{"compound": "BaGa4Se7", "space_group": "Pc", "experiment": "volume = 26.01 Å³/atom (93 K, diffraction)", "method": "BLYP", "atomic volume [Å^3/atom]": 30.3}
{"compound": "gallium monosulfide (GaS)", "space_group": "No. 166", "system": "+1.2% uniaxial strain along [11-20]", "experiment": "unstrained GaS (P63/mmc): volume = 21.57 Å³/atom (diffraction)", "method": "DFT (LDA)", "atomic volume [Å^3/atom]": 21.0}
{"compound": "magnesium dicarbide (MgC2)", "space_group": "No. 136", "method": "hybrid DFT (HSE06)", "atomic volume [Å^3/atom]": 12.7}
{"compound": "Ca3 O7 V2", "space_group": "No. 8", "method": "r2SCAN+U", "atomic volume [Å^3/atom]": 11.6}
{"compound": "Ag1 Cu1 Si1 Te4 Zn1", "space_group": "No. 7", "method": "hybrid DFT (HSE06)", "atomic volume [Å^3/atom]": 28.5}
{"compound": "FePd8Cu2", "space_group": "C2/m", "system": "-1% biaxial strain in the (001) plane", "method": "DFT-PBEsol", "atomic volume [Å^3/atom]": 13.7}
{"compound": "Ba3 O9 Sc4", "space_group": "No. 148", "method": "DFT-PBEsol", "atomic volume [Å^3/atom]": 14.1}
{"compound": "C2 O4 Ti9", "space_group": "No. 165", "method": "DFT (r2SCAN)", "atomic volume [Å^3/atom]": 11.3}
{"compound": "stannite Ag2CdGeSe4", "space_group": "No. 121", "method": "hybrid DFT (HSE06)", "atomic volume [Å^3/atom]": 26.6}
{"compound": "Ca2CuAgCoO2S2", "space_group": "I-4m2", "method": "MACE-MPA-0 (machine-learned potential)", "remark": "doubtful: it relaxed to a cell whose proportions differ from the given one's by over 8%", "atomic volume [Å^3/atom]": 15.3}
{"compound": "C5H4N2O3S2", "space_group": "P-1", "system": "-2.4% biaxial strain in the (001) plane", "experiment": "unstrained C5H4N2O3S2 (P-1): volume = 11.38 Å³/atom (293 K, diffraction)", "method": "r2SCAN+D3(BJ)", "atomic volume [Å^3/atom]": 10.6}
{"compound": "Ca1 F6 Te1", "space_group": "No. 225", "method": "SevenNet-0 (machine-learned potential)", "atomic volume [Å^3/atom]": 20.8}